Simulation summary

* Al2 Au1 Cu1 Se4 (I-42m, #121): DFT-r2SCAN second-order elastic constant C11 91.6 GPa, second-order elastic constant C12 63.0 GPa, second-order elastic constant C13 58.4 GPa, second-order elastic constant C33 89.3 GPa, second-order elastic constant C44 16.0 GPa, second-order elastic constant C66 31.4 GPa
* Zr3N4 (Fd-3m): PET-OMat-S+D3(BJ) (machine-learned potential) mean atomic volume 13 Å3/atom [lab value: Zr3N4 (I-43d): volume 10.94 Å³/atom (diffraction)]
* ThSi2-type YSi2 (I41/amd, #141): DFT-r2SCAN mean atomic volume 19 Å3/atom [lab value: YSi2 (P6/mmm): volume 17.71 Å³/atom (diffraction)]
* NaHgF4 (C2/m): DFT-r2SCAN magnetic moment 0.0 Bohr magnetons per atom
* Al1 Bi1 Te1(001) slab (Pnma, #62): r2SCAN+rVV10 surface ionization energy 5.4 eV
* Ag1 Ga1 S1 Se1 (R3m, #160): rVV10 formation energy -0.1 eV per atom
* Ba3 In4 Rh2 (C2/m, #12): DFT-r2SCAN bulk modulus B0 38 GPa
* Si0.89Ca0.11O1.216N0.45 glass: r2SCAN+rVV10 (remark: a learned potential made the glass; this method failed its lab check; its conductivities tend to be low) κAF(600 K) 1.17 W/m·K
* Au1 Ru2 Zn9 (P4/mmm, #123): DFT-r2SCAN unscreened Drude ħω_p 4.60 eV, minimum unscreened plasma energy over polarizations 3.72 eV, energy of the lowest plasmon mode 14.65 eV, localised surface plasmon Q factor (−ε1/ε2) for 633 nm light 0.41, solar absorptance αs (opaque) 38 %, VLT (10 nm film) 25 %
* La8FeGa2 (C2/m): DFT-r2SCAN magnetic moment 0.0 Bohr magnetons per atom
* F6 Fr2 Rh1 Tl1 (Fm-3m, #225), Zn substitutional on Tl (Zn_Tl), 1 in 4: DFT-HSE06 (remark: doubtful: it includes the strain energy of another functional's geometry) energy of substitution 2.2 eV
* F1 Ge3 Sr5 (I4/mcm, #140): DFT-r2SCAN average net Bader charge per Sr atom 1.34 e, average net Bader charge per Ge atom -1.94 e, average net Bader charge per F atom -0.91 e
* CsLiHgTe2 (I-4m2), Li on Hg's site, in the growth that favours it most: r2SCAN+rVV10 with HSE06 band edges (remark: further charges may be stable) defect formation energy at the valence band maximum (q = +1) 0.59 eV, defect formation energy at the valence band maximum (q = -1) 0.69 eV
* CaMg(AsO4)F (C2/c), Li on Mg's site: r2SCAN with HSE06 band edges zero-phonon line (ZPL) for electron capture at q = 0 4.49 eV, structural relaxation energy after a defect of charge 0 captures an electron 1.60 eV, mean energy of the phonons coupled to electron capture by a center of charge 0 61 meV, lower limit of the Huang-Rhys parameter for electron capture at q = 0 26.0, classical NMP barrier (e⁻ capture, initial charge state 0) 1.30 eV, PL band maximum ħω_max for radiative capture of a CBM electron in charge state 0 2.88 eV
* TlCe2O2 (I4/mmm): r2SCAN+rVV10 mean atomic volume 21 Å3/atom
* ordered MgTa0.5Nb0.5N2 (P2/m, #10): DFT-r2SCAN density of states at the Fermi energy 0.28 per eV per atom
* La4Ag3Au (Pmm2): DFT-r2SCAN imaginary part of the interband dielectric function at 0.5 eV 83, imaginary part of the interband dielectric function at 0.75 eV 48, imaginary part of the interband dielectric function at 1 eV 39, imaginary part of the interband dielectric function at 1.25 eV 29, imaginary part of the interband dielectric function at 1.5 eV 20, imaginary part of the interband dielectric function at 2 eV 9.4
* Ag1 Li5 O4 (C2/m, #12): SevenNet-l3i5 (machine-learned potential) (remark: without LO-TO splitting) highest optical phonon frequency at Γ 602 cm^-1
* Ag1 In1 Sn1 Te4 (I-4, #82): DFT-HSE06 calculated E_gap 1.3 eV
* In2 Se4 Zn1 (P-42m, #111), -1% biaxial strain in the (001) plane: HISS calculated E_gap 2.3 eV [lab value: unstrained In2 Se4 Zn1 (phase not stated): band gap 1.82 eV (single crystal, photoelectric measurements)]
* SrP3 (C2/m): an estimate of the branch point (r2SCAN+rVV10) branch-point energy EBP above the valence-band edge -0.20 eV
* NbCdGa2 (P4/mmm): DFT (LDA) electronic density of states near the Fermi level (within about 0.2 eV) 0.646 states/eV per atom, mean Fermi speed 4.243 10⁵ m/s
* B3 Ca5 F1 O9(11-1) slab (Cm, #8), terminated by Ca over O, from the bulk band edges: DFT-HSE06 surface electron affinity χ -0.5 eV
* C1 O3 S3 Sc8 (R-3m, #166): DFT-r2SCAN ρ × λ (worst axis) 38.8 ×10⁻¹⁶ Ω m²
* As1 Ga1 O3 (Cm, #8): DFT-HSE06 calculated smallest valence-to-conduction band separation at the same k-point 5.33 eV, calculated band-gap energy (incl. SOC) 4.38 eV
* Ca2 Sn1 Zn1 (Fm-3m, #225): DFT-r2SCAN formation energy -0.6 eV per atom
* Ba4PtAg2 (C2/m): DFT-r2SCAN second-order elastic constant C46 1.2 GPa
* In3Ga2P4Sb (Cm): DFT-HSE06 lowest zone-centre optic mode frequency (negative when imaginary) 60.73 cm^-1
* Ag1 F6 Rb2 (C2/m, #12): DFT-r2SCAN VB1–VB2 splitting in the spin channel of the VBM 0.95 eV
* Ge3 I5 La6 (C2/m, #12): r2SCAN+rVV10 second-order elastic constant C46 -3.9 GPa
* As1 Gd1 Te1 (Pnma, #62): r2SCAN+rVV10 shifted to the HSE06 gap calculated offset of the absorption onset above the band gap 0.08 eV, direct optical absorption onset E_onset at 10 μm⁻¹ 1.48 eV, optical absorption coefficient for vertical transitions at a wavelength of 589 nm 29 per μm, ideal solar conversion efficiency of a 0.5 micron thick PV cell without phonon-assisted absorption 14.7 %
* Cu2 Fe1 Pt3 (Cmmm, #65): DFT-r2SCAN magnetic moment 0.0 Bohr magnetons per atom